DFT results

Q: What does rVV10 give for C$_6$H$_{13}$ClN$_2$ (No. 36) (under 2 GPa)?
A: The cell volume per atom is 7.3 Å³ per atom.
Experiment gives C6H13ClN2 (Cmc21) at ambient pressure a volume of 8.63 Å³/atom (295 K, diffraction).

Task: estimate the r²SCAN+rVV10 with HSE06 band edges result for the NaNO$_3$ (10-11) (R-3c)/BiGaO$_3$ (001) (Pcca) heterojunction.
Answer: ΔE$_v$ (NaNO$_3$ relative to BiGaO$_3$) -1.68 eV and ΔE$_c$ (NaNO$_3$ relative to BiGaO$_3$) 0.51 eV

Q: What does r2SCAN meta-GGA give for a neutral B-site vacancy (VB) in Mg2Rh5ZnB2 (P4/mbm, #127) (B-rich)?
A: The E$_f$ is 2.23 eV.

Task: estimate the r2SCAN meta-GGA result for Rh$_8$Pt (No. 139).
Answer: shear modulus of elasticity 156 GPa, modulus of elasticity 396 GPa, Poisson ratio 0.27, volumetric mass density 13.5 g/cc, bulk modulus 283 GPa and A$_U$ 0.25

Q: What does r2SCAN meta-GGA give for LaPdP (I41md)?
A: The CIELAB lightness L* is 72, the a* value is -2, the b* is 4 and the CIE 1976 a,b chroma is 5.

Q: What does r2SCAN meta-GGA give for Fe2RuIr6 (P-1)?
A: The cell volume per atom is 13.7 Å³ per atom.

Q: What does r²SCAN+rVV10 give for Ba$_2$InCrTe$_5$ (No. 36)?
A: The shear modulus of elasticity is 16.7 GPa, the modulus of elasticity is 42.8 GPa, the Poisson ratio is 0.28, the volumetric mass density is 5.80 g/cc, the bulk modulus is 31.5 GPa and the A$_U$ is 0.65.

Task: estimate the HSE06 hybrid DFT result for MgPb$_3$S$_3$Se (No. 160) ((0001) in-plane biaxial strain of +4.5%, no out-of-plane cell relaxation).
Answer: E$_{onset}$ (α = 10 μm⁻¹) 2.477 eV, optical reflectance for 589 nm light 36.03 %, index of refraction at 589 nm 4.000, extinction coefficient at 589 nm 0.124, index of refraction at 193 nm 0.998 and extinction coefficient at 193 nm 1.542

Q: What does r²SCAN+rVV10 give for a film of Bi$_4$Se$_3$ (0001) (R-3m) on Zr$_2$Si (211) (I4/mcm)?
A: The W$_{sep}$ is 2.08 J/m2, the closest atomic contact across the interface is 2.44 Å and the contact potential difference Φ(Bi$_4$Se$_3$) − Φ(Zr$_2$Si) is 0.59 eV.

Task: estimate the r2SCAN meta-GGA result for Mn$_3$NiPt$_4$ (No. 65).
Answer: formation energy per atom -0.61 eV per atom

Q: What does HSE06 hybrid DFT give for Ag$_3$SbI$_2$F$_6$ (No. 12)?
A: The calculated E$_{gap}$ is 2.86 eV.

Q: What does r2SCAN meta-GGA give for Nb replacing Fe in Heusler Co$_2$FeSi (1 out of 8)?
A: The electronic density of states near the Fermi level (within about 0.4 eV) is 0.279 states/eV per atom, the M$_{tot}$ per cell is 44.97 Bohr magnetons and the largest single-site spin moment (m$_{max}$) is 3.099 Bohr magnetons.

Task: estimate the r²SCAN+rVV10 result for KGaSnS$_4$ (No. 2).
Answer: cell volume per atom 27.0 Å³ per atom

Task: estimate the r2SCAN meta-GGA result for CaNi (No. 63).
Answer: imaginary part of the interband dielectric function at 3 eV 9.9 and imaginary part of the interband dielectric function at 5 eV 3.0

Q: What does r2SCAN meta-GGA give for Ba$_5$O(PO$_4$)$_3$ (No. 176)?
A: The 5p orbital population per Ba atom (occupied states) is 5.9, the centre of gravity of the occupied Ba 5p states with respect to the top of the valence band is -10.05 eV, the 3p orbital population per P atom (occupied states) is 1.1, the centre of gravity of the occupied P 3p states with respect to the top of the valence band is -4.34 eV, the 2p orbital population per O atom (occupied states) is 5.2 and the centre of gravity of the occupied O 2p states with respect to the top of the valence band is -2.01 eV.

Q: What does DFT (PBEsol) give for AlB$_2$N$_3$ (No. 119) ((001)-plane biaxial strain: +1%)?
A: The minimum optical phonon frequency ω$_{min}$ at the Γ point (imaginary modes negative) is 332.8 1/cm, the mean phonon thermal conductivity κ$_{ph}$ at a temperature of 300 K is 169.2 W/m·K, the κ$_L$ (⊥ c, 300 K) is 195.6 W/m·K and the isotropic average of the lattice thermal conductivity tensor at 300 K in the absence of isotopic disorder is 180.7 W/m·K.

Task: estimate the r²SCAN+rVV10 result for C$_4$H$_3$N$_2$O$_3$PZn (No. 14).
Answer: VB1–VB2 splitting 0.00 eV

Q: What does r²SCAN+rVV10 give for KAmS2 (R-3m)?
A: The unscreened intraband plasma energy is 1.44 eV, the smallest principal Drude plasma energy ħω_p is 0.38 eV, the lowest plasmon energy ħω_pl is 0.96 eV, the width of the transparent window on the high-energy side of the plasmon is 0.00 eV, the total solar absorptance of an opaque surface is 82 % and the daylight transmittance of a 10 nm film is 70 %.

Task: estimate the r2SCAN meta-GGA result for Ca$_2$Ag$_4$Zn$_5$ (No. 69).
Answer: ω$_p$ 5.24 eV, rms band velocity at the Fermi level 6.62 ×10⁵ m/s, resistivity–mean free path product (ρλ) 12.9 ×10⁻¹⁶ Ω m², minimum plasma frequency 4.96 eV, maximum plasma frequency 5.51 eV and electrical resistivity times electron mean free path (ρ·λ) for transport along the best axis 11.3 ×10⁻¹⁶ Ω m²

Task: estimate the r2SCAN meta-GGA result for the (100) face of half-Heusler LiAlSi (terminated by a half layer of LiAl over Si, from the bulk band edges).
Answer: E$_{vac}$ − E$_{VBM}$ 3.64 eV

Task: estimate the r2SCAN meta-GGA result for Mn3Co4Pt (Amm2).
Answer: maximum atomic magnetic moment μ$_{max}$ 3.72 Bohr magnetons, magnetization 1.18 T, absolute spin polarisation at the Fermi level 51 % and magnetic energy difference ΔE = E$_{other}$ − E$_{FM}$ (lowest-energy other order) -19 meV per magnetic atom

Task: estimate the r2SCAN meta-GGA result for RhPd$_4$Pt$_{15}$ (No. 123).
Answer: NN Pt–Pt separation 2.76 Å, d$_{NN}$(Rh–Pt) 2.76 Å and d$_{NN}$(Pd–Pt) 2.77 Å

Q: What does r²SCAN+rVV10 give for NaBaTeF (No. 129)?
A: The cell volume per atom is 27.1 Å³ per atom.

Q: What does r2SCAN meta-GGA give for BaRu$_2$O$_5$ (No. 160)?
A: The volumetric mass density is 6.84 g/cc, the decomposition energy (negative if stable) is 30 meV per atom, the E$_{coh}$ is 5.30 eV per atom and the density of states at the Fermi energy is 0.25 per eV per atom.

Task: estimate the r2SCAN meta-GGA result for ScMgIrPt (No. 216).
Answer: CIELAB lightness L* 82, a* value 0.00, b* 13 and CIE 1976 a,b chroma 13

Task: estimate the r²SCAN+rVV10 result for a film of Sr$_2$Si (100) (Pnma) on Fe$_2$O$_3$ (10-11) (R-3c).
Answer: W$_{sep}$ 2.13 J/m2, closest atomic contact across the interface 2.29 Å and dipole-induced potential shift at the interface -2.87 eV

Task: estimate the PBEsol+SOC result for MnRhPtAl (F-43m).
Answer: total magnetic moment per atom 1.13 μ_B/atom

Q: What does r2SCAN meta-GGA give for Cu$_3$Ni$_3$Sn$_2$ (No. 164) ((2,2) superlattice)?
A: The formation energy per atom is -0.06 eV per atom.

Q: What does r2SCAN meta-GGA give for SrZnBi2 (I4/mmm)?
A: The volumetric mass density is 7.90 g/cc, the decomposition energy (negative if stable) is 14 meV per atom, the E$_{coh}$ is 2.48 eV per atom and the density of states at the Fermi energy is 0.17 per eV per atom.

Task: estimate the r²SCAN+SOC result for huntite-type GAB.
Answer: spin-only saturation magnetization μ₀M_s 0.45 T

Task: estimate the r2SCAN meta-GGA result for the 121Sb Mössbauer resonance in Ti$_8$BiSb$_2$ (No. 12).
Answer: Sb isomer shift relative to InSb 1.94 mm/s, quadrupolar coupling constant at the Sb nucleus -2.01 mm/s, principal EFG component V$_{zz}$ at the Sb site 4.58 ×10²¹ V/m² and antimony electric field gradient (EFG) asymmetry parameter 0.26

Task: estimate the r2SCAN meta-GGA result for Na$_2$OsF$_6$ (No. 162).
Answer: m*$_{DOS}$ (electrons) 30 m0, effective density of states for electrons at T = 300 K 4.2e+21 cm⁻³, energy offset of the next same-spin conduction band 0.00 eV, valence band DOS mass 27 m0, hole effective density of states (Nv) at 300 K 3.4e+21 cm⁻³ and valence-band separation E$_{v1}$ − E$_{v2}$ within the VBM spin channel 0.60 eV